Within r2SCAN, tetragonal MgNi₈ (space group I4/mmm) is found to have a volume of 11.1 Å³/atom.

orthorhombic Na₄BrCl₃ (space group Amm2) was studied in PBEsol, where its volume equals 32.1 Å³/atom.

BiAsSe (space group C2/m) (at 1 GPa) was studied in PBEsol+D3(BJ), where its volume equals 25.1 Å³/atom.

Within r2SCAN, LuAuSn (space group F-43m) is found to have a volume of 24.1 Å³/atom. As measured, it has a volume of 23.58 Å³/atom (diffraction).

rhombohedral MnGe₃S₂Te₂ (space group R-3m) was studied in PET-OMat-S (machine-learned potential), where its volume equals 22.7 Å³/atom.

Within r2SCAN, tetragonal Y₂Pt₃ZnAl₄ (space group P-4m2) is found to have a volume of 18.3 Å³/atom.

rock salt cerium nitride was studied in LAK, where its volume equals 16.6 Å³/atom. As measured, CeN (Fm-3m) has a volume of 15.73 Å³/atom (diffraction).

orthorhombic Mg₂TiNbO₅N (space group Pbca) was studied in r2SCAN, where its volume equals 10.9 Å³/atom.

tetragonal silver indium telluride (space group I-42d) was studied in AM05, where its volume equals 34.1 Å³/atom. In the lab, it shows a volume of 33.02 Å³/atom (diffraction).

triclinic C₆Al₂Cl₁₀N₂S₄ (space group P-1) (at 3 gigapascals) was studied in PET-MAD-S 1.6+D3(BJ) (machine-learned potential), where its volume equals 18.7 Å³/atom. When C6Al2Cl10N2S4 (P-1) at ambient pressure is measured, the volume is 22.63 Å³/atom (293 K, diffraction).

tetragonal Ba₃SrZn₄ (space group P4/mmm) was studied in r2SCAN, where its volume equals 32.6 Å³/atom.

orthorhombic dicalcium germanide (space group Pnma) was studied in vdW-DF-cx, where its volume equals 27.0 Å³/atom. Measurements on Ca2Ge (P63mc) find a volume of 31.39 Å³/atom (diffraction).

Within PBEsol, tetragonal LaMn₂GeSi (space group I4mm) (nonmagnetic calculation) is found to have a volume of 16.6 Å³/atom.

Within r2SCAN+rVV10, tetragonal La₄Te₇ (space group P-42m) is found to have a volume of 33.6 Å³/atom.

Within SevenNet-0 (machine-learned potential), Zn2AlGa3O8 (space group R-3m) is found to have a volume of 10.5 Å³/atom.

cubic Mg₆Sn₂NH (space group Fm-3m) was studied in r2SCAN, where its volume equals 17.0 Å³/atom.

rhombohedral silver aluminum sulfide (space group R-3m) was studied in PBEsol, where its volume equals 19.2 Å³/atom. Measurements on AgAlS2 (P3m1) find a volume of 18.14 Å³/atom (diffraction).

In5GaAs3P3 (space group P3m1) was studied in PET-MAD-S 1.6 (machine-learned potential), where its volume equals 26.1 Å³/atom.

Within r2SCAN+rVV10, monoclinic In₃₂GeBi₃₀Te (space group Cm) is found to have a volume of 30.4 Å³/atom.

Within rSCAN, hexagonal Nb₄TaCN₄ (space group P-6m2) is found to have a volume of 11.1 Å³/atom.

monoclinic LuHfF₇ (space group P2₁) was studied in r2SCAN, where its volume equals 14.9 Å³/atom.

tetragonal magnesium telluride (space group I4/m) was studied in r2SCAN+rVV10, where its volume equals 39.0 Å³/atom. When MgTe (P63mc) is measured, the volume is 32.42 Å³/atom (diffraction).

tiemannite (mercury selenide) was studied in PBEsol, where its volume equals 29.0 Å³/atom. When it is measured, the volume is 28.07 Å³/atom (diffraction).

Within PBEsol, tetragonal Mn₂FeInN (space group P4/mmm) is found to have a volume of 11.2 Å³/atom.